| Compound | Space group | System | lab value | Theory | Remark | Result |
|---|---|---|---|---|---|---|
| La2Co2O7 | I-4 | - | - | r2SCAN+U | - | largest sphere-integrated spin magnetic moment 2.37 μ_B; ΔE (lowest non-altermagnetic order minus lowest altermagnetic order) -5.5 meV per magnetic atom |
| SbO(PO4) | #15 | - | - | r2SCAN shifted to the HSE06 gap | - | lowest photon energy with direct absorption coefficient α_dir ≥ 1 μm⁻¹ 5.26 eV; computed absorption onset relative to the band gap 0.42 eV; lowest photon energy with direct absorption coefficient α_dir ≥ 10 μm⁻¹ 6.06 eV; α_direct at λ = 589 nm 0.00 per μm; ideal solar cell efficiency for a 0.5 μm thick absorber with direct absorption only 0.0 % |
| ilmenite-type manganese metastannate | - | at 300 kelvin | - | r2SCAN+U | - | 3rd-order/2nd-order force ratio in percent for thermal displacements with classical statistics 15; % of heat-carrying phonon scattering from 4ph processes 8; wave-like tunneling share of κ_L in percent 4 |
| BaTeO3 | P41 | - | BaTeO3 (P21/m): volume 18.76 Å³/atom (diffraction) | DFT (r2SCAN) | - | average volume per atom 18.8 Å³/atom |
| wurtzite-derived Mg2PN3 | - | - | volume 10.87 Å³/atom (diffraction) | N12 | - | average volume per atom 10.5 Å³/atom |
| C17H13FO4S | #2 | - | - | r2SCAN+rVV10 | - | formation energy per atom -0.21 eV per atom |
| BiFeIn2O6 | #146 | at 300 kelvin | - | r2SCAN+U | - | 3rd-order/2nd-order force ratio in percent for thermal displacements with classical statistics 17; % of heat-carrying phonon scattering from 4ph processes 5; wave-like tunneling share of κ_L in percent 11 |
| zinc selenide (ZnSe) | #181 | - | ZnSe (F-43m): volume 22.76 Å³/atom (diffraction) | HSEsol | - | average volume per atom 20.1 Å³/atom |
| Sc2Te1.125S1.875 | Fddd | random alloy | - | hybrid DFT (HSE06) | - | computed SOC-corrected band gap 0.92 eV; computed smallest valence-to-conduction band separation at the same k-point 1.12 eV; computed band-gap bowing 1.33 eV; optical bowing coefficient including spin–orbit interaction 1.55 eV |
| KLaTe4 | #125 | - | - | LDA+U | - | average volume per atom 33.4 Å³/atom |
| CuZn2AlSe4 | #121 | N in an interstitial position | - | r2SCAN, against HSE06's band edges | - | E_C − E_D 1.82 eV; energy of the defect's acceptor level (E_VBM = 0) 1.26 eV; deepest defect transition level, from the nearer of the VBM and CBM 0.98 eV |
| 4H-silicon carbide | - | Si vacancy defect, 2a site at (0, 0, 0) | - | hybrid DFT (HSE06) | - | zero-phonon line (ZPL) for electron capture at q = +2 1.76 eV; relaxation energy E_rel (electron capture, initial charge +2) 0.33 eV; mean phonon energy E_ph for capture of an electron by the +2 charge state 95 meV; lower limit of the Huang-Rhys parameter for electron capture at q = +2 3.5; classical energy barrier to non-radiative electron capture by the defect in charge state +2 1.55 eV; free-to-bound emission peak (radiative electron capture, initial q = +2) 1.43 eV |
| CaIn2P2 | R-3m | - | - | r2SCAN + SOC | The undoped crystal's own electrons and holes change the coefficient by 10 μV/K or more up to 10¹⁸ per cm³ at 900 K, and the second set's often at heavier doping and lower temperature too. Those values hang on the gap, and on giving electrons and holes the same relaxation time. r2SCAN usually makes a gap too narrow. HSE06 gives these bands a gap of 1.12 eV | thermopower of the undoped material at 600 K assuming DOS-proportional scattering 373 μV K⁻¹; thermopower of the undoped material at 900 K assuming DOS-proportional scattering 319 μV K⁻¹ |
| ZnInON | #26 | - | - | DFT (r2SCAN) | - | energy separation ΔE to the next valence band 0.00 eV |
| CsMnF6 | R-3m | - | - | PBEsol+DMFT | - | maximum dynamically screened moment of a d shell in the paramagnetic state 2.847 μ_B; maximum equal-time d-shell moment 3.069 μ_B |
| Mn3Co3Ga2 | #115 | - | - | DFT (r2SCAN) | - | formation energy per atom -0.24 eV per atom |
| Y2Au4GaAl3 | #115 | - | - | DFT (r2SCAN) | - | formation energy per atom -0.75 eV per atom |
| Y3Mg3Pd2Pt | #189 | - | - | DFT (r2SCAN) | - | g(E_F) 0.76 per eV per atom |
| La2O2(O2) | #12 | neutral La vacancy defect, La-rich conditions | - | DFT (r2SCAN) | - | defect formation energy 13.12 eV |
| Tl2MnI2Br4 | #12 | - | - | r2SCAN+U+rVV10 | - | Mn spin moment magnitude (with SOC) 3.87 μ_B; I spin moment magnitude (with SOC) 0.24 μ_B; net spin moment with SOC 3.10 μB per formula unit |
| cubic spinel zinc indate | - | Cl atom occupying an O lattice site, growth conditions most conducive to defect formation | - | r2SCAN with HSE06 band edges | further charges may be stable | formation energy (charge +1, Fermi level at VBM) -1.90 eV |
| PbCrIO6 | #149 | - | - | DFT (r2SCAN) | - | principal component of the electric field gradient at the iodine site 3.70 ×10²¹ V/m²; I quadrupolar asymmetry parameter η_Q 0.10; I quadrupolar coupling constant C_Q (absolute value) 61.6 MHz; highest ν_NQR(I) 18.4 MHz; principal component of the electric field gradient at the oxygen site 13.2 ×10²¹ V/m²; O quadrupolar asymmetry parameter η_Q 0.48 |
| tin monosulfide (SnS) | #186 | - | - | r2SCAN+rVV10 | - | σ_abs/V for a small spherical nanoparticle in water at λ = 400–700 nm 4.5 μm²/μm³; σ_abs/V for a small spherical nanoparticle in water at λ = 700–1350 nm 0.28 μm²/μm³ |
| La5GeSe4 | #87 | neutral Ge antisite on the Se site, relative to the pure elements, supercell of 30 atoms | - | hybrid DFT (HSE06) | doubtful: it includes the strain energy of another functional's geometry | defect formation energy 2.04 eV |
| alpha-cesium fluorosulfite | - | - | - | DFT (r2SCAN) | - | C44 8.5 GPa; C55 7.0 GPa; C66 4.4 GPa |
| MoTeSe | #164 | - | - | r2SCAN+rVV10 | - | average volume per atom 23.1 Å³/atom |
| Ba2MgBiAs | #36 | - | - | r2SCAN+rVV10 | - | electron occupation of the 4s subshell per arsenic atom 1.8; VBM-referenced center of mass of the occupied As 4s partial DOS -9.77 eV; electron occupation of the 4p subshell per arsenic atom 4.9; VBM-referenced center of mass of the occupied As 4p partial DOS -1.74 eV |
| RhIr2Pd | #166 | - | - | DFT (r2SCAN) | - | principal component of the electric field gradient at the rhodium site 1.81 ×10²¹ V/m²; Rh quadrupolar asymmetry parameter η_Q 0.00; principal component of the electric field gradient at the palladium site 2.59 ×10²¹ V/m²; Pd quadrupolar asymmetry parameter η_Q 0.00; Pd quadrupolar coupling constant C_Q (absolute value) 41.3 MHz; highest ν_NQR(Pd) 12.4 MHz |
| Ru5Pt4Mn | #123 | in the Fe5Pt4Mn lattice | - | DFT (PBEsol) | - | computed VBM–CBM gap 0.00 eV |
| HoMoO4Br | P-1 | - | - | DFT (r2SCAN) | - | bulk modulus of elasticity 49.7 GPa |
| Eu2H2ICl | #99 | - | - | DFT (r2SCAN) | - | mean Bader effective charge Q_B of Eu 1.48 e; mean Bader effective charge Q_B of H -0.70 e; mean Bader effective charge Q_B of I -0.74 e; mean Bader effective charge Q_B of Cl -0.82 e |
| Mo3Ta on amorphous Al2O3 | - | - | - | DFT (r2SCAN) | a learned potential made the glass | work function Φ of the detached electrode 3.958 eV; work per unit area to separate the interface without relaxation 2.399 J/m² |